Simulation summary

Within r2SCAN, WBa$_2$O$_5$ [Pnma] is found to have a pressure shift rate of the highest-frequency vibrational mode of 4.8 cm-1/GPa, a Grueneisen coefficient of the highest-lying vibrational mode of 0.50, a minimum phonon Gruneisen parameter with a low-frequency cutoff of 50 cm-1 of 0.04 and a K of 89 GPa. CrN [P-6m2] was studied in r2SCAN, where its pressure shift rate of the highest-frequency vibrational mode equals 4.1 cm-1/GPa, its Grueneisen coefficient of the highest-lying vibrational mode equals 1.68, its minimum phonon Gruneisen parameter with a low-frequency cutoff of 50 cm-1 equals 1.68 and its K equals 223 GPa. When CrN (Pnma) is measured, the bulk modulus is 243 GPa (zero-pressure modulus from compression). SrNi$_2$FeP$_3$O$_{12}$ [Imma] was studied in r²SCAN+U, where its pressure shift rate of the highest-frequency vibrational mode equals 4.5 cm-1/GPa, its Grueneisen coefficient of the highest-lying vibrational mode equals 0.49, its minimum phonon Gruneisen parameter with a low-frequency cutoff of 50 cm-1 equals -0.4 and its K equals 121 GPa. InAsS$_3$ [Cmc2$_1$] was studied in r²SCAN+rVV10, where its pressure shift rate of the highest-frequency vibrational mode equals 3.6 cm-1/GPa, its Grueneisen coefficient of the highest-lying vibrational mode equals 0.34, its minimum phonon Gruneisen parameter with a low-frequency cutoff of 50 cm-1 equals 0.19 and its K equals 32 GPa. Within r2SCAN, Ru$_2$LaGe$_2$ [I4/mmm] is found to have a pressure shift rate of the highest-frequency vibrational mode of 2.6 cm-1/GPa, a Grueneisen coefficient of the highest-lying vibrational mode of 1.13, a minimum phonon Gruneisen parameter with a low-frequency cutoff of 50 cm-1 of 0.8 and a K of 122 GPa. Cu$_3$Sr$_2$O$_5$ [Cmmm] was studied in r2SCAN, where its pressure shift rate of the highest-frequency vibrational mode equals 4.8 cm-1/GPa, its Grueneisen coefficient of the highest-lying vibrational mode equals 0.85, its minimum phonon Gruneisen parameter with a low-frequency cutoff of 50 cm-1 equals 0.57 and its K equals 103 GPa. aluminate sodalite Al$_6$Ca$_4$O$_{12}$S was studied in r2SCAN, where its pressure shift rate of the highest-frequency vibrational mode equals 7.1 cm-1/GPa, its Grueneisen coefficient of the highest-lying vibrational mode equals 0.76, its minimum phonon Gruneisen parameter with a low-frequency cutoff of 50 cm-1 equals -8.4 and its K equals 96 GPa. Se$_2$O$_5$ [P2$_1$/c] was studied in r²SCAN+rVV10, where its pressure shift rate of the highest-frequency vibrational mode equals -3.4 cm-1/GPa, its Grueneisen coefficient of the highest-lying vibrational mode equals -0.07, its minimum phonon Gruneisen parameter with a low-frequency cutoff of 50 cm-1 equals -0.21 and its K equals 21 GPa. Within r2SCAN, AlTi$_3$C$_4$ [Pm-3m] is found to have a pressure shift rate of the highest-frequency vibrational mode of 3.3 cm-1/GPa, a Grueneisen coefficient of the highest-lying vibrational mode of 1.33, a minimum phonon Gruneisen parameter with a low-frequency cutoff of 50 cm-1 of 1.2 and a K of 245 GPa. Ta$_5$N$_6$ [P6$_3$/mcm] was studied in r2SCAN, where its pressure shift rate of the highest-frequency vibrational mode equals 3.8 cm-1/GPa, its Grueneisen coefficient of the highest-lying vibrational mode equals 1.74, its minimum phonon Gruneisen parameter with a low-frequency cutoff of 50 cm-1 equals 0.86 and its K equals 308 GPa. In experiments on Ta5N6 (P63/mcm), the bulk modulus is 287 GPa (powder, synchrotron XRD in a diamond anvil cell to 41 GPa). Sb$_4$Te$_3$ [R-3m] was studied in r²SCAN+rVV10, where its pressure shift rate of the highest-frequency vibrational mode equals 0.3 cm-1/GPa, its Grueneisen coefficient of the highest-lying vibrational mode equals 0.05, its minimum phonon Gruneisen parameter with a low-frequency cutoff of 50 cm-1 equals -0.01 and its K equals 31 GPa. Within r2SCAN, IrCa$_3$O$_6$ [P2$_1$/c] is found to have a pressure shift rate of the highest-frequency vibrational mode of 5.1 cm-1/GPa, a Grueneisen coefficient of the highest-lying vibrational mode of 0.89, a minimum phonon Gruneisen parameter with a low-frequency cutoff of 50 cm-1 of 0.1 and a K of 129 GPa. Within r²SCAN+U, cubic SrVO3 [Pm-3m] is found to have a pressure shift rate of the highest-frequency vibrational mode of 5.5 cm-1/GPa, a Grueneisen coefficient of the highest-lying vibrational mode of 1.95, a minimum phonon Gruneisen parameter with a low-frequency cutoff of 50 cm-1 of 0.75 and a K of 196 GPa. Within r2SCAN, CaAl2C2 [P-3m1] is found to have a pressure shift rate of the highest-frequency vibrational mode of 6.1 cm-1/GPa, a Grueneisen coefficient of the highest-lying vibrational mode of 1.35, a minimum phonon Gruneisen parameter with a low-frequency cutoff of 50 cm-1 of 0.64 and a K of 132 GPa. Within r2SCAN, GaInZnO$_4$ [R3m] is found to have a pressure shift rate of the highest-frequency vibrational mode of 5.3 cm-1/GPa, a Grueneisen coefficient of the highest-lying vibrational mode of 1.49, a minimum phonon Gruneisen parameter with a low-frequency cutoff of 50 cm-1 of -0.4 and a K of 181 GPa. Within r2SCAN, TaPt2 [Cmcm] is found to have a pressure shift rate of the highest-frequency vibrational mode of 1.3 cm-1/GPa, a Grueneisen coefficient of the highest-lying vibrational mode of 1.83, a minimum phonon Gruneisen parameter with a low-frequency cutoff of 50 cm-1 of 1.6 and a K of 263 GPa. BiSbS$_3$ [Pnma] was studied in r²SCAN+rVV10, where its pressure shift rate of the highest-frequency vibrational mode equals -4.5 cm-1/GPa, its Grueneisen coefficient of the highest-lying vibrational mode equals -0.40, its minimum phonon Gruneisen parameter with a low-frequency cutoff of 50 cm-1 equals -1.12 and its K equals 28 GPa. Bi12GeO20 [I23] was studied in r2SCAN, where its pressure shift rate of the highest-frequency vibrational mode equals 6.3 cm-1/GPa, its Grueneisen coefficient of the highest-lying vibrational mode equals 0.56, its minimum phonon Gruneisen parameter with a low-frequency cutoff of 50 cm-1 equals 0.13 and its K equals 63 GPa. Measurements on it find a bulk modulus of 63.3 GPa. Within r²SCAN+rVV10, β-GaS [P63/mmc] is found to have a pressure shift rate of the highest-frequency vibrational mode of 5.1 cm-1/GPa, a Grueneisen coefficient of the highest-lying vibrational mode of 0.38, a minimum phonon Gruneisen parameter with a low-frequency cutoff of 50 cm-1 of -0.2 and a K of 27 GPa. Experimentally, GaS (P63/mmc) has a bulk modulus of 37 GPa. Within r2SCAN, MnPt2 [I41/amd] is found to have a pressure shift rate of the highest-frequency vibrational mode of 2.2 cm-1/GPa, a Grueneisen coefficient of the highest-lying vibrational mode of 1.99, a minimum phonon Gruneisen parameter with a low-frequency cutoff of 50 cm-1 of 1.99 and a K of 205 GPa. patronite VS$_4$ [C2/c] was studied in r²SCAN+rVV10, where its pressure shift rate of the highest-frequency vibrational mode equals 0.1 cm-1/GPa, its Grueneisen coefficient of the highest-lying vibrational mode equals 0.00, its minimum phonon Gruneisen parameter with a low-frequency cutoff of 50 cm-1 equals -0.1 and its K equals 18 GPa. Within r2SCAN, GaCuSeS [I2$_1$2$_1$2$_1$] is found to have a pressure shift rate of the highest-frequency vibrational mode of 6.5 cm-1/GPa, a Grueneisen coefficient of the highest-lying vibrational mode of 1.52, a minimum phonon Gruneisen parameter with a low-frequency cutoff of 50 cm-1 of -1.0 and a K of 77 GPa. Ag$_2$BaTe$_2$ [Pnma] was studied in r²SCAN+rVV10, where its pressure shift rate of the highest-frequency vibrational mode equals 6.0 cm-1/GPa, its Grueneisen coefficient of the highest-lying vibrational mode equals 1.90, its minimum phonon Gruneisen parameter with a low-frequency cutoff of 50 cm-1 equals 1.6 and its K equals 46 GPa. hexagonal Mn$_5$Si$_3$ was studied in r2SCAN, where its pressure shift rate of the highest-frequency vibrational mode equals 5.0 cm-1/GPa, its Grueneisen coefficient of the highest-lying vibrational mode equals 1.69, its minimum phonon Gruneisen parameter with a low-frequency cutoff of 50 cm-1 equals 0.9 and its K equals 149 GPa. Within r2SCAN, Ag$_3$Y$_3$TeS$_8$ [R-3m] is found to have a pressure shift rate of the highest-frequency vibrational mode of 5.5 cm-1/GPa, a Grueneisen coefficient of the highest-lying vibrational mode of 1.07, a minimum phonon Gruneisen parameter with a low-frequency cutoff of 50 cm-1 of -0.1 and a K of 57 GPa. Ga$_6$Sr$_5$O$_{14}$ [P2$_1$/c] was studied in r2SCAN, where its pressure shift rate of the highest-frequency vibrational mode equals 7.8 cm-1/GPa, its Grueneisen coefficient of the highest-lying vibrational mode equals 0.96, its minimum phonon Gruneisen parameter with a low-frequency cutoff of 50 cm-1 equals -0.2 and its K equals 94 GPa. Within r2SCAN, antiperovskite Sc3InN [Pm-3m] is found to have a pressure shift rate of the highest-frequency vibrational mode of 8.4 cm-1/GPa, a Grueneisen coefficient of the highest-lying vibrational mode of 1.99, a minimum phonon Gruneisen parameter with a low-frequency cutoff of 50 cm-1 of 0.9 and a K of 113 GPa. Fe$_2$MoB$_4$ [Immm] was studied in r2SCAN, where its pressure shift rate of the highest-frequency vibrational mode equals 3.6 cm-1/GPa, its Grueneisen coefficient of the highest-lying vibrational mode equals 1.13, its minimum phonon Gruneisen parameter with a low-frequency cutoff of 50 cm-1 equals 1.13 and its K equals 260 GPa. Within r2SCAN, Ba2P2O7 [Pnma] is found to have a pressure shift rate of the highest-frequency vibrational mode of 5.5 cm-1/GPa, a Grueneisen coefficient of the highest-lying vibrational mode of 0.28, a minimum phonon Gruneisen parameter with a low-frequency cutoff of 50 cm-1 of -0.3 and a K of 59 GPa. zircon-type VLuO$_4$ [I4$_1$/amd] was studied in r2SCAN, where its pressure shift rate of the highest-frequency vibrational mode equals 5.6 cm-1/GPa, its Grueneisen coefficient of the highest-lying vibrational mode equals 0.91, its minimum phonon Gruneisen parameter with a low-frequency cutoff of 50 cm-1 equals -8.9 and its K equals 149 GPa. Experimentally, it has a bulk modulus of 147 GPa (powder, high-pressure X-ray diffraction in methanol-ethanol). TbAl [Pbcm] was studied in r2SCAN, where its pressure shift rate of the highest-frequency vibrational mode equals 8.0 cm-1/GPa, its Grueneisen coefficient of the highest-lying vibrational mode equals 1.57, its minimum phonon Gruneisen parameter with a low-frequency cutoff of 50 cm-1 equals 0.6 and its K equals 67 GPa. 2H-AgInO2 [P63/mmc] was studied in r2SCAN, where its pressure shift rate of the highest-frequency vibrational mode equals 7.0 cm-1/GPa, its Grueneisen coefficient of the highest-lying vibrational mode equals 1.32, its minimum phonon Gruneisen parameter with a low-frequency cutoff of 50 cm-1 equals -0.7 and its K equals 123 GPa.